Computed values

PBEsol+U gives VMoO₅ (vanadyl molybdate) (P4/n) a static k value of 8.

r2SCAN gives K₅NaO₂Po (P4/mmm) (remark: doubtful) a static k value of 7.

r2SCAN+D3(BJ) gives α-V2O5 (Pmmn) a static k value of 17. When V2O5 (Pmmn) is measured, the static permittivity is 13.8.

r2SCAN gives Lu₂Hf₂O₇ (lutetium hafnate) (C2/m) a static k value of 10.

r2SCAN predicts that SiO₂ (silica) (P2₁/c) has a static k value of 4. When SiO2 (amorphous, silica glass) is measured, the static permittivity is 3.8 (298 K).

PBEsol gives NaLiIn₂Te₄ (I-4) (+1.5% shear strain between [001] and [100]) a static k value of 10.

PBEsol gives Al4TiGeO10 (Amm2) a static k value of 13.

r2SCAN gives YSc₃(BO₃)₄ (R32) a static k value of 12.

PBEsol predicts that Mg2Cd2TeS3 (Pm) (remark: doubtful: it relaxed to a cell whose proportions differ from the given one's by over 8%) has a static k value of 8.

r2SCAN+U and HSE06 predicts that NaFeF3 (Cmcm) has a static k value of 7.

PBEsol predicts that SrZn2PbTeSe3 (Pm) has a static k value of 15.

r2SCAN predicts that Mg₂V₂O₇ (magnesium pyrovanadate) (P-1) (-1% biaxial strain in the (010) plane) has a static k value of 12. As measured, unstrained Mg2V2O7 (P-1) has a static permittivity of 10.5 (polycrystal, microwave dielectric measurement).

r2SCAN predicts that scheelite-type calcium molybdate (I4₁/a) (+3% biaxial strain in the (110) plane) has a static k value of 12. Experimentally, unstrained CaMoO4 (scheelite, tetragonal, I41/a) has a static permittivity of 10.79 (ceramic, microwave dielectric measurement).

PBEsol+U gives CaRuO₃ (calcium ruthenium trioxide) (P6₃22) a static k value of 14.

r2SCAN+D4 predicts that LiI (Fm-3m) has a static k value of 17. In the lab, it shows a static permittivity of 16.85.

r2SCAN predicts that Li₅SbO₅ (C2/m) has a static k value of 11.

r2SCAN predicts that Zn2Ga2O5 (R3m) has a static k value of 12.

r2SCAN+U and HSE06 gives Sr₂Co(OH)₆ (P2₁/c) a static k value of 12.

r2SCAN gives Cs₂PbGeBr₆ (R-3) (at 3 GPa) (remark: doubtful) a static k value of 26.

r2SCAN gives K₂YO₆I (Fm-3m) a static k value of 12.